Q: What does r²SCAN + SOC give for electrons in zirconium silicon selenide (ZrSiSe) in P4/nmm (remark: The undoped crystal's own electrons and holes change the coefficient by 10 μV/K or more up to 10²⁰ per cm³ at 300 K, up to 10²¹ at 600 K and up to 10²¹ at 900 K, and the second set's often at heavier doping and lower temperature too. Those values, of which some even have their sign reversed, hang on the overlap, and on giving electrons and holes the same relaxation time. r2SCAN can close a real gap. HSE06 gives these bands no gap)?
A: The thermopower S with 1e+20 carriers/cm³ at 300 K is -17 uV/K and the thermopower S with 1e+21 carriers/cm³ at 300 K is -39 uV/K.

Task: estimate the MS1 result for VScO₂Cl₂ in Pmm2.
Answer: maximum spin magnetic moment on a single atom 1.862 μB

Task: estimate the r²SCAN+rVV10 result for C15H14BrN in Cc.
Answer: m*h,b 1.6 m_e, effective mass of holes at 24° to the a-axis 6.1 m_e and hole effective mass along a direction 2° from [101] 16 m_e

Q: What does r²SCAN+rVV10 with HSE06 band edges give for Mg replacing Al in AlSr₃Sb₃ in Cmce (defect formation energy minimized over growth conditions)?
A: The ΔHf (EF = E_VBM + Eg/2) is 0.40 eV.

Task: estimate the r²SCAN+rVV10 result for TiCsPSe₅ in P1̄.
Answer: magnitude of e²qQ/h at the Ti site 15.8 MHz, highest Ti NQR frequency 3.32 MHz, electric field gradient (EFG) Vzz at phosphorus nuclei -1.97 ×10²¹ V/m² and P quadrupolar asymmetry parameter ηQ 0.79

Task: estimate the HSE06 hybrid DFT result for Ta₂ZrO₆ in P2₁/c.
Answer: calculated VBM–CBM gap 1.24 eV

Task: estimate the r2SCAN meta-GGA result for TaLa₄N₅ in I4.
Answer: imaginary part of the interband dielectric function at 3 eV 3.2 and imaginary part of the interband dielectric function at 5 eV 8.6

Q: What does r²SCAN+rVV10 give for Ga2TeSe4 in I4/m?
A: The effective mass of conduction electrons within the a–b plane is 0.25 m_e and the c-axis electron effective mass is 0.39 m_e.

Task: estimate the HSE06+D3 result for PbSbSeSF in C2/m (remark: without LO-TO splitting).
Answer: top zone-centre optical mode 334 cm^-1

Q: What does r²SCAN+U give for Cd2Mn(PO4)2 in P-1?
A: The valence band effective density of states Nv at 300 K is 4.8e+20 cm⁻³, the separation of the two highest valence bands in the VBM spin channel is 0.67 eV and the separation of the valence-band edges of the two spin channels is 1.24 eV.

Task: estimate the r2SCAN meta-GGA result for WNbS₄ in P6̄m2.
Answer: crystal density 5.67 g/cm^3, signed distance to the hull of all other phases (positive above) 21 meV per atom, cohesive energy 5.41 eV per atom and Fermi-level density of states 0.15 per eV per atom

Q: What does HSE06 hybrid DFT give for Mg on Zr's site next to Ta on Zr's site in monoclinic ZrO2 in P21/c (remark: the host may rearrange around Mg_Zr–Ta_Zr(+1))?
A: The metastable (+/0) donor level above the valence band is 1.49 eV and the metastable (+/0) donor level below the conduction band is 3.72 eV.

Q: What does r²SCAN+U+rVV10 give for monoclinic MnSO₃·3H₂O?
A: The hole band mass in a direction inclined at 2° to [001] is 7.0 m_e.

As measured, C24H10Br2F8N4 (P-1) has a volume of 11.85 Å³/atom (150 K, diffraction).
Q: What does r²SCAN+rVV10 give for C24H10Br2F8N4 in P-1?
A: The mean atomic volume is 11.2 Å³/atom.

Q: What does r²SCAN+rVV10 give for F-43m CdSe(111)A on R-3m Bi4Te3(10-14)?
A: The separation work is 0.630 J m⁻², the minimum interfacial distance is 2.70 Å and the dipole potential step across the interface is 0.411 eV.

Task: estimate the r²SCAN + SOC result for holes in strontium magnesium tungstate (Sr₂MgWO₆) in I4/m.
Answer: peak thermoelectric power factor per relaxation time at 300 K 30 ×10¹⁰ W/(m K² s), peak thermoelectric power factor per relaxation time at 600 K 54 ×10¹⁰ W/(m K² s) and peak thermoelectric power factor per relaxation time at 900 K 64 ×10¹⁰ W/(m K² s)